Within r2SCAN + SOC, holes in CsAuTe in Pmma is found to have a Seebeck coefficient α for a doping density of 1e+18/cm³ at 300 K of 466 μV/K, a Seebeck coefficient α for a doping density of 1e+19/cm³ at 300 K of 274 μV/K, a Seebeck coefficient α for a doping density of 1e+20/cm³ at 300 K of 125 μV/K and a Seebeck coefficient α for a doping density of 1e+21/cm³ at 300 K of 35 μV/K.
Within r²SCAN, KPrTe₄ in No. 125 is found to have a bulk modulus B_0 of 27 GPa.
Within r²SCAN, BaTiP₂S₈ in No. 147 ((0001) plane strained biaxially by +3%) (remark: doubtful) is found to have a static relative permittivity of 29.
baddeleyite-type scandium oxyfluoride (temperature: 300) was studied in HSE, where its HSE06 lattice thermal conductivity κ_lat in the c direction at 300 K from the phonon Boltzmann equation equals 8.52 W/m·K.
A randomly substituted solid solution of Zr₀.₅Hf₀.₅O₂ in No. 14 was studied in HSE, where its E_c(k ≈ (0.45, 0, 0.14)) − E_VBM equals 5.37 eV.
Within HSE, a (110)-oriented surface of PZT 50/50 (Pb₂ZrTiO₆) in No. 107 (ZrTiO₄ termination above Pb₂O₂, from the bulk band edges) is found to have a surface EA of 2.2 eV.
Within r2SCAN+rVV10, Sc(NO3)3 in P21/c is found to have an E above hull of 0.0 meV per atom, an energy of cohesion of 4.41 eV per atom and a crystallographic density D_x of 2.66 g/cm3. In experiments on Sc(NO3)3 (phase not stated), the density is 2.448 g/cm³.
Rh₂IrAu in No. 123 was studied in r²SCAN, where its mean imaginary part of the interband dielectric function from 800 to 2500 nm equals 96.
Within r2SCAN0, AgBiP₂Se₆ in No. 148 is found to have a calculated band gap of 3.1 eV. Experimentally, it has a band gap of 1.44 eV (single crystal, optical transmission).
Within r2SCAN + SOC, C₁₁H₁₁BF₂O₃S in No. 2 is found to have a spin-splitting energy ΔE (VB) of 0.00 meV, a valence-band spin-splitting strength α_v of 0.00 eV Å, a spin-splitting energy ΔE (CB) of 0.00 meV and a spin-splitting parameter α of the conduction band of 0.00 eV Å.
Within BEEF-vdW, an Ag substitutional on Cd (site 5 of 7) in Cd₇Se₆Te in No. 160 (1-in-21 replacement) is found to have a calculated energy gap between occupied and unoccupied states of 0.000 eV.
LaCoGa₂ in No. 63 was studied in r²SCAN, where its mean Bader basin volume V_Bader of La equals 22.2 Å^3, its mean Bader basin volume V_Bader of Co equals 15.5 Å^3 and its mean Bader basin volume V_Bader of Ga equals 18.5 Å^3.
Cd₄SSe₂Te in No. 123 was studied in GGA-PBEsol, where its density of states within about 0.2 eV of the Fermi energy equals 0.209 states/eV per atom, its Voigt–Reuss–Hill shear modulus equals 29.97 GPa, its modulus of elasticity (Hill average) equals 78.34 GPa, its elastic stiffness c11 equals 105.6 GPa, its elastic stiffness c12 equals 57.56 GPa and its elastic stiffness c13 equals 41.17 GPa.
Within DFT-LDA, a nanosheet of MoReSe₄ in No. 59 (layer number N = 1) is found to have a density of states within about 0.2 eV of the Fermi energy of 0.480 states/eV per atom.
Electrons in BaZn2O3 in Immm was studied in r2SCAN + SOC, where its Seebeck coefficient α for a doping density of 1e+18/cm³ at 900 K equals -495 μV/K, its Seebeck coefficient α for a doping density of 1e+19/cm³ at 900 K equals -300 μV/K and its Seebeck coefficient α for a doping density of 1e+20/cm³ at 900 K equals -127 μV/K.
Within r²SCAN, Sr₂Pt₄SnAs₃ in No. 115 is found to have an interband ε_2 at 3 eV of 7.9 and an interband ε_2 at 5 eV of 6.9.
A randomly substituted solid solution of Ti₀.₅Hf₀.₅P₂ in No. 62 was studied in r²SCAN, where its average first-neighbour Ti–P interatomic distance equals 2.63 Å and its average first-neighbour Hf–P interatomic distance equals 2.68 Å.
Sr₃GeV₂O₉ in No. 164 was studied in r²SCAN, where its E_f equals -2.8 eV per atom.
Ag₅ScF₈ in No. 5 was studied in r2SCAN + SOC, where its spin-splitting energy ΔE (VB) equals 21 meV, its valence-band spin-splitting strength α_v equals 0.10 eV Å and its spin-splitting energy ΔE (CB) equals 0.00 meV.
Within r2SCAN with HSE06 band edges, interstitial Ta in monoclinic ZrO2 in P21/c (remark: further charges may be stable) is found to have a PL FWHM (300 K, electron capture, initial charge +5) of 0.65 eV.
Within r2SCAN+U+rVV10, ScCrI₆ in No. 162 is found to have a m_e* of 9.00 m_e.
Within HSE06 with spin-orbit coupling, SrYAgS₃ in No. 12 is found to have an E_g,dir − E_g (HSE06+SOC) of 0.04 eV and a HSE06 band gap reduction due to spin-orbit coupling of 0.01 eV.
Within GGA-PBEsol, a (101)-oriented Nb₅Mo₄Al surface in No. 123 (9.5 Å thick film) is found to have a surface energy γ of 3.1 J/m2.
Fe₂AsS₃ in No. 6 was studied in r²SCAN, where its 44 component of the elastic stiffness tensor in Voigt notation equals 93.8 GPa, its 55 component of the elastic stiffness tensor in Voigt notation equals 134 GPa, its 66 component of the elastic stiffness tensor in Voigt notation equals 139 GPa, its 15 component of the elastic stiffness tensor in Voigt notation equals 13.4 GPa, its 25 component of the elastic stiffness tensor in Voigt notation equals 5.9 GPa and its 35 component of the elastic stiffness tensor in Voigt notation equals -1.1 GPa.